Simulation summary

RbTlTiO3 (Cmcm) by HSE06 → calculated minimum direct band gap 4.29 eV, calculated SOC-corrected band gap 4.09 eV, calculated direct band gap with SOC 4.19 eV
Sr2RuIO6 (R-3) by r2SCAN → calculated minimum direct band gap 1.06 eV
scheelite-type sodium metaperiodate by B3LYP → calculated minimum direct band gap 4.16 eV
YVIr2Sb2 (Pmn21) by HSE06 → calculated minimum direct band gap 1.53 eV, calculated SOC-corrected band gap 1.01 eV, calculated direct band gap with SOC 1.45 eV
K3TlNp2Se6 (C2/m) by HSE06 → calculated minimum direct band gap 1.33 eV
KPu2Br5 (Immm) by r2SCAN+rVV10 → calculated minimum direct band gap 0.58 eV, calculated SOC-corrected band gap 0.31 eV
AgCoF3 (C2/m) by r2SCAN+U → calculated minimum direct band gap 1.57 eV
K3La2NpS6 (C2/m) by HSE06 → calculated minimum direct band gap 2.12 eV
Rb3Ir2H9 (P63/mmc) by HSE06 → calculated minimum direct band gap 3.56 eV, calculated SOC-corrected band gap 3.46 eV, calculated direct band gap with SOC 3.52 eV
SbSiTe3 (R-3) by r2SCAN+rVV10 → calculated minimum direct band gap 0.72 eV, calculated SOC-corrected band gap 0.50 eV [measured: band gap 0.6 eV (powder, optical absorption edge)]
w-BN (P63mc) by HSE06 → calculated minimum direct band gap 10.01 eV, D_calc 3.53 g/cm3, decomposition energy (negative if stable) 59 meV atom⁻¹ [measured: density 3.49 g/cm³ (wurtzite, calculated from X-ray data); BN (hexagonal (layered), P63/mmc): smallest direct gap 6.42 eV (film, 300 K, photocurrent excitation spectroscopy)]
Ca3Mn2Cu2As4 (P-3m1) by HSE06 → calculated minimum direct band gap 1.53 eV